DFT results

NaAu3HfTe4 (P-43m), +1.2% biaxial strain in the (001) plane by HSE -> calculated lowest direct band-gap energy E_dir 1.632 eV, hole conductivity effective mass (directional harmonic mean) 0.352 m_e, strain energy E_s 1.281 meV/atom, average in-plane stress (tensile positive) 0.572 GPa
ordered MgHf0.5Zr0.5N2 (P2/m), +3.6% biaxial strain in the (010) plane by HSE -> calculated lowest direct band-gap energy E_dir 1.972 eV
RbLi2InCl6 (R-3), (11-20) surface, 12.7 Å film by GGA-PBEsol -> calculated lowest direct band-gap energy E_dir 3.333 eV
ordered Ge0.5Si0.5O2 (Cmmm), +1.6% biaxial strain in the (010) plane, other dimensions held by MN12-SX -> calculated lowest direct band-gap energy E_dir 4.754 eV
ZrMo2O8 (C2/m), -1.6% uniaxial strain along [001] by RS-DDH -> calculated lowest direct band-gap energy E_dir 4.947 eV
lanthanum fluoride sulfide (P-6m2) by r²SCAN -> calculated lowest direct band-gap energy E_dir 2.029 eV; vs expt.: LaSF (P4/nmm): band gap = 2.71 eV (powder, diffuse reflectance)
ordered In0.5Al0.5Cl3 (C2) by rev-vdW-DF2 -> calculated lowest direct band-gap energy E_dir 3.631 eV
ScWN3 (P21/m), on the lattice of YWN3 by SCAN -> calculated lowest direct band-gap energy E_dir 1.650 eV
magnesium gallate (Cmcm), on the lattice of MgAl2O4 by HSE -> calculated lowest direct band-gap energy E_dir 6.016 eV
Cu3TaS3Te (R3m), +2% uniaxial strain along [1-100], other dimensions held by B3LYP -> calculated lowest direct band-gap energy E_dir 3.491 eV
C5H7N3O3 (P21/c) by HSE06+D3(BJ) -> calculated lowest direct band-gap energy E_dir 3.255 eV
MgHg2Zn3Te6 (P3m1), -3.6% biaxial strain in the (10-10) plane, other dimensions held by HSEsol -> calculated lowest direct band-gap energy E_dir 1.228 eV
Y2O2Te (I4/mmm), at 10 GPa by DD-RSH-CAM -> calculated lowest direct band-gap energy E_dir 3.414 eV
ordered CuAl0.5Ga0.5S0.5Se1.5 (P1) by GW (G₀W₀@r²SCAN) -> calculated lowest direct band-gap energy E_dir 1.592 eV
ordered Sr0.5Ca0.5S0.5Se0.5 (R3m) by r²SCAN -> calculated lowest direct band-gap energy E_dir 3.309 eV
H4SnNCl3 (R3), at 3 GPa by HSE06+D3 -> calculated lowest direct band-gap energy E_dir 1.692 eV
AsOF (Pnma) by HSE06+D3(BJ) -> calculated lowest direct band-gap energy E_dir 5.664 eV, E − E(P21) 48.78 meV/atom
AgZn2GaO4 (I-42m) by r²SCAN -> calculated lowest direct band-gap energy E_dir 0.730 eV
NaBa2AgBr6 (R3), at 0.5 GPa by HSE -> calculated lowest direct band-gap energy E_dir 4.368 eV
B2NP (P3m1), -1.5% biaxial strain in the (11-20) plane by HSE -> calculated lowest direct band-gap energy E_dir 1.854 eV
Rb2Te5 (C2/m) by HSE12 -> calculated lowest direct band-gap energy E_dir 1.572 eV
GaAl6P4As3 (R3m), -2% biaxial strain in the (11-20) plane by r²SCANh -> calculated lowest direct band-gap energy E_dir 2.450 eV
RbSrIrH6 (F-43m), on the lattice of CsSrIrH6 by WC -> calculated lowest direct band-gap energy E_dir 3.020 eV
stannite CZGSe (I-42m), -2% biaxial strain in the (001) plane by HSE -> calculated lowest direct band-gap energy E_dir 0.935 eV, strain energy E_s 4.683 meV/atom, average in-plane stress (tensile positive) -1.725 GPa; vs expt.: unstrained Cu2ZnGeSe4 (I-4): band gap = 1.38 eV (powder, diffuse reflectance)
Cs2OsO2F4 (C2/m), +2.4% uniaxial strain along [001], other dimensions held by r²SCAN -> calculated lowest direct band-gap energy E_dir 1.651 eV
ordered Ga0.25Al0.75As0.75Sb0.25 (Cm), -0.5% biaxial strain in the (100) plane by HSE -> calculated lowest direct band-gap energy E_dir 1.664 eV, strain energy E_s 0.605 meV/atom, average in-plane stress (tensile positive) -0.802 GPa
Y2SH4 (R-3m) by r²SCAN -> calculated lowest direct band-gap energy E_dir 1.700 eV
Föppl-structure lithium peroxide by TASK -> calculated lowest direct band-gap energy E_dir 3.353 eV; vs expt.: optical gap = 3.0 eV (powder, 295 K, UV/Vis diffuse reflectance)
ordered Mg0.25Hg0.5Zn0.25S (P3m1) by CAM-B3LYP -> calculated lowest direct band-gap energy E_dir 3.998 eV
MgZn2F6 (P-31m) by r²SCAN -> calculated lowest direct band-gap energy E_dir 5.645 eV
ordered CdS0.75Te0.25 (Pm) by GGA-PBEsol -> calculated lowest direct band-gap energy E_dir 0.313 eV
PbHg3TeSe3 (Cm) by rMS-RPBEl -> calculated lowest direct band-gap energy E_dir 0.650 eV